- Ba3MnNb2O9 [P-3m1, no. 164]: r²SCAN V/N 14.0 Å³ per atom [experiment: volume = 13.93 Å³/atom (diffraction)]
- Ca5NbO6 [C2/m, no. 12], under uniaxial strain of +1.2% in the [100] direction: PET-OMat-S (machine-learned potential) V/N 13.7 Å³ per atom
- KAg2TlSe2 [P-3m1]: HSE06 V/N 27.4 Å³ per atom
- AgGeTeO6 [C2, no. 5]: r²SCAN V/N 11.9 Å³ per atom
- Co2Ag3Al2 [C2/m, no. 12], (001) in-plane biaxial strain of -2.4%: EAM (force field) V/N 15.0 Å³ per atom
- In3Al4As6Sb [Imm2, no. 44]: GGA-PBEsol V/N 25.9 Å³ per atom
- Cu4NiSn [C2, no. 5]: HSE12s V/N 13.3 Å³ per atom
- TaVCu6Zn4 [I4/mmm, no. 139], external pressure of 10 GPa: r2SCAN+SOC V/N 12.1 Å³ per atom
- AlNbF8 [Amm2, no. 38]: PET-MAD-S 1.6+D3(BJ) (machine-learned potential) V/N 13.2 Å³ per atom
- NaGeSb [P3m1]: PET-MAD-S 1.6+D3(BJ) (machine-learned potential) V/N 26.6 Å³ per atom
- MnPu2N2Te2 [C2/m, no. 12]: r²SCAN V/N 20.5 Å³ per atom
- CaSc3Ga4 [P4/mmm, no. 123]: r²SCAN V/N 19.8 Å³ per atom
- CaMg2 [Fd-3m]: r²SCAN V/N 28.3 Å³ per atom [experiment: CaMg2 (P63/mmc): volume = 28.74 Å³/atom (293 K, diffraction)]
- Hf2Ti2In [Immm, no. 71]: HSE06 V/N 20.2 Å³ per atom
- W4Rh5Zn [P4/mmm]: r²SCAN V/N 14.4 Å³ per atom
- RbTlSc2S4 [P-6m2, no. 187]: HSEsol V/N 23.0 Å³ per atom